{"formula": "orthorhombic Mn2CrTe4", "sg": "Imma", "xc": "r2SCAN+rVV10", "number of electrons in occupied 5p states per Te atom": 4.6, "tellurium 5p band centre (filled states only, Fermi level at zero) [eV]": -3.12}
{"formula": "triclinic C18H13BF2N2O3", "sg": "P-1", "xc": "r2SCAN+rVV10 shifted to the HSE06 gap", "theoretical absorption onset relative to the band gap [eV]": 0.01, "photon energy at which the direct absorption coefficient reaches 10 μm⁻¹ [eV]": 2.13, "α_dir(589 nm) [per μm]": 0.00, "maximum theoretical PV efficiency for a 0.5-micrometer-thick absorber (direct absorption only) [%]": 19.3}
{"formula": "tetragonal ZrPdAl2", "sg": "P4/mmm", "xc": "r²SCAN", "absorptive part ε2 of the interband dielectric function averaged from 800 to 2500 nm": 30}
{"formula": "trigonal CaPuTe2", "sg": "P-3m1", "xc": "r2SCAN+rVV10", "DOS at the Fermi level (SOC included) [per eV per atom]": 0.45}
{"formula": "tetragonal TaNi9Sb2", "sg": "P4/mmm", "xc": "r²SCAN", "mean atomic volume [Å³/atom]": 12}
{"formula": "monoclinic CuNi2PtO5", "sg": "C2/m", "xc": "r2SCAN+U", "theoretical minimum direct band gap [eV]": 0.95}
{"formula": "tetragonal Ag2ScGaS4", "sg": "I-4", "xc": "r²SCAN", "highest lattice vibrational frequency [cm^-1]": 410, "frequency of the highest longitudinal optical (LO) mode at the Γ point [cm^-1]": 410, "average phonon wavenumber [cm^-1]": 190, "Debye temperature from the mean lattice vibrational frequency [K]": 365, "largest phonon band gap [cm^-1]": 35, "zero-point energy (ZPE) [meV/atom]": 35.4}
{"formula": "monoclinic dicopper tin trisulfide (Cu2SnS3)", "sg": "Cc", "case": "uniaxial strain ∥ [001]: +0.5%", "xc": "HISS", "mean atomic volume [Å³/atom]": 20, "experiment": "unstrained Cu2SnS3 (Cc): volume 20.11 Å³/atom (diffraction)"}
{"formula": "tetragonal AgPbSBr", "sg": "P4/nmm", "xc": "r2SCAN+rVV10", "N(E) within ~0.2 eV of EF [states/eV per atom]": 0.143}
{"formula": "monoclinic PoSeS", "sg": "P2_1/m", "xc": "r2SCAN+rVV10", "E_hull [meV/atom]": 0.0, "E_coh per atom [eV atom⁻¹]": 2.84, "ρ_calc [g/cm³]": 6.36, "E_form (SOC) [eV atom⁻¹]": 0.021}
{"formula": "rutile tin(IV) oxide", "sg": "P4_2/mnm", "case": "antimony substitutional on tin neighboring a hydrogen interstitial", "xc": "HSE", "complex binding energy for (Sb(Sn)-H(i))²⁺ formed from Sb(Sn)⁺ + H(i)⁺ (isolated defects minus complex) [eV]": -0.36}
{"formula": "demicheleite-(Br) (bismuth thiobromide)", "sg": "Pnma", "xc": "r2SCAN+rVV10", "highest lattice vibrational frequency [cm^-1]": 304, "frequency of the highest longitudinal optical (LO) mode at the Γ point [cm^-1]": 304, "average phonon wavenumber [cm^-1]": 137, "Debye temperature from the mean lattice vibrational frequency [K]": 262, "largest phonon band gap [cm^-1]": 64, "zero-point energy (ZPE) [meV/atom]": 25.4}